Calculated properties

Hf2ZrTiO8 (P-42m) (+0.75% uniaxial strain along [100]) was studied in DFT (PBEsol) (remark: doubtful), where its hole mass (harmonic mean over directions) equals 2.352 m_e.
3C-SiC (F-43m) (+2.4% uniaxial strain along [110], other dimensions held) was studied in DFT (PBE), where its hole mass (harmonic mean over directions) equals 0.491 m_e, its energy relative to the unstrained cell equals 9.029 meV/atom and its uniaxial stress, positive in tension equals 11.26 GPa. Experimentally, unstrained SiC (3C, F-43m) has a hole mass of 0.45 m_e.
Within DFT (PBE), ZnCd3S4 (P-43m) is found to have a hole mass (harmonic mean over directions) of 0.319 m_e.
Within DFT (PBE), Na2Te (Fm-3m) (at 4 GPa) (remark: doubtful) is found to have a hole mass (harmonic mean over directions) of 0.626 m_e.
Within DFT (PBE), InGa2P2As (P3m1) is found to have a hole mass (harmonic mean over directions) of 0.092 m_e.
Within DFT (PBEsol), Al2PAs (P-4m2) (cell parameters taken from Ga2PAs) is found to have a hole mass (harmonic mean over directions) of 0.287 m_e.
antifluorite sodium monoxide (uniaxial strain ∥ [001]: -3%, transverse dimensions constant) was studied in optB88-vdW (remark: doubtful), where its hole mass (harmonic mean over directions) equals 1.405 m_e.
BAlN2 (P3m1) was studied in DFT-LDA, where its hole mass (harmonic mean over directions) equals 0.848 m_e.
Within r2SCAN meta-GGA, rock-salt burnt lime (+3.6% biaxial strain in (001), no Poisson relaxation) is found to have a hole mass (harmonic mean over directions) of 0.907 m_e, an energy relative to the unstrained cell of 27.35 meV/atom and a mean in-plane stress, positive in tension of 8.275 GPa.
Within DFT (PBE), CaBaTi2O6 (P4/mmm) (on the lattice of CaPbTi2O6) (remark: doubtful) is found to have a hole mass (harmonic mean over directions) of 1.157 m_e.
trilithium antimonide (Fm-3m) was studied in DFT-LDA, where its hole mass (harmonic mean over directions) equals 0.274 m_e.
calcium hafnium sulfide (P3m1) was studied in DFT (PBE), where its hole mass (harmonic mean over directions) equals 0.649 m_e.
Na3AgBr4 (Pm-3m) was studied in DFT (PBE) (remark: doubtful), where its hole mass (harmonic mean over directions) equals 0.628 m_e.
Within DFT (PBE), YGaN2 (P-4m2) (-3% biaxial strain in the (001) plane, other dimensions held) is found to have a hole mass (harmonic mean over directions) of 1.318 m_e, an energy relative to the unstrained cell of 24.84 meV/atom and a mean in-plane stress, positive in tension of -9.214 GPa.
Within r2SCAN+D3(BJ), Al2Ge4O11 (P-1) is found to have a hole mass (harmonic mean over directions) of 3.292 m_e.
Within DFT (PBE), Al2TaNbO8 (Cm) (-2% (010) biaxial strain) is found to have a hole mass (harmonic mean over directions) of 2.801 m_e, an energy relative to the unstrained cell of 11.76 meV/atom and a mean in-plane stress, positive in tension of -7.773 GPa.
Within WC, cubic boron monoarsenide (F-43m) (+1.5% (001) biaxial strain) is found to have a hole mass (harmonic mean over directions) of 0.220 m_e.
wurtzite zinc monosulfide (P63mc) was studied in GLLB-SC, where its hole mass (harmonic mean over directions) equals 0.456 m_e. Experimentally, it has a hole mass of 0.49 m_e (in the basal plane, top).
Within DFT (PBE), Pb3CdTe4 (R-3m) is found to have a hole mass (harmonic mean over directions) of 0.239 m_e.
GaAlN2 (P3m1) (cell parameters taken from InAlN2) was studied in DFT (PBE), where its hole mass (harmonic mean over directions) equals 0.471 m_e.
Within DFT (PBEsol), matlockite-type BaFBr (P4/nmm) is found to have a hole mass (harmonic mean over directions) of 1.048 m_e, a shear modulus (Hill average) of 18.91 GPa, a Young's modulus (Hill average) of 49.48 GPa, an elastic constant C11 of 70.49 GPa and an elastic constant C12 of 26.52 GPa. Measurements on it find a C11 of 71.3 GPa (sound velocities) and a C12 of 25 GPa (sound velocities).
Within DFT (PBEsol), InAlP2 (P3m1) is found to have a hole mass (harmonic mean over directions) of 0.295 m_e, a shear modulus (Hill average) of 37.01 GPa, a Young's modulus (Hill average) of 95.45 GPa, an elastic constant C11 of 128.5 GPa and an elastic constant C12 of 53.72 GPa.
MoWTe4 (C2/m) (-0.5% uniaxial strain parallel to [010]) was studied in rVV10 (remark: doubtful), where its hole mass (harmonic mean over directions) equals 1.471 m_e.
anhydrite (CaSO4) (Cmcm) (+0.8% uniaxial strain along [100]) was studied in DFT (PBEsol) (remark: doubtful), where its hole mass (harmonic mean over directions) equals 3.841 m_e.
Zn2ZrTiO6 (C2/m) (-1% biaxial strain in the (001) plane) was studied in DFT (PBE), where its hole mass (harmonic mean over directions) equals 0.910 m_e, its energy relative to the unstrained cell equals 1.759 meV/atom and its mean in-plane stress, positive in tension equals -2.213 GPa.
Mg3CdZn2S6 (P3m1) (on the lattice of Mg3CdZn2Se6) was studied in DFT (PBEsol), where its hole mass (harmonic mean over directions) equals 0.593 m_e.
Within r2SCAN meta-GGA, hexagonal trisodium antimonide (P63/mmc) is found to have a hole mass (harmonic mean over directions) of 0.354 m_e.
antifluorite dirubidium selenide (Fm-3m) (-2.25% biaxial strain in (001), no Poisson relaxation) was studied in revTPSS (remark: doubtful), where its hole mass (harmonic mean over directions) equals 2.473 m_e.
BAl2P2As (P3m1) was studied in rSCAN, where its hole mass (harmonic mean over directions) equals 0.289 m_e.
Within MS2, MgZnSe2 (P3m1) (+2% biaxial strain in the (0001) plane) is found to have a hole mass (harmonic mean over directions) of 0.445 m_e.
Sn3GeSe4 (Imma) was studied in mBJ, where its hole mass (harmonic mean over directions) equals 0.163 m_e.
Within DFT (PBEsol), Li2SbTaO6 (R3) is found to have a hole mass (harmonic mean over directions) of 3.890 m_e.